Simulation summary

We ran SCAN on cadmium(II) oxide (#186) and found that its enthalpy of formation is -1.17 eV/atom. In experiments on CdO (Fm-3m), the formation enthalpy is -258.4 kJ/mol (298 K, Kubaschewski thermochemical tables).

When C20H16Cl4Cu4P4 (#2) is calculated with HSE06+D3(BJ), the enthalpy of formation is -0.04 eV/atom.